Crystal  Symmetry  System  Method  Remark  Result  expt.
tetragonal Al<sub>4</sub>Zn<sub>3</sub>AgLa<sub>2</sub>  #115  -  r2SCAN meta-GGA  -  real part of the dielectric constant at a wavelength of 633 nm -2.0; imaginary part of the dielectric function at 633 nm 25  -
orthorhombic AgCNS  -  (001) biaxial strain, ε = -2%  TM  doubtful: it relaxed to a cell whose proportions differ from the given one's by over 8%  atomic volume 18.3 Å³ per atom  unstrained AgCNS (Pnnm): volume = 20.16 Å³/atom (diffraction)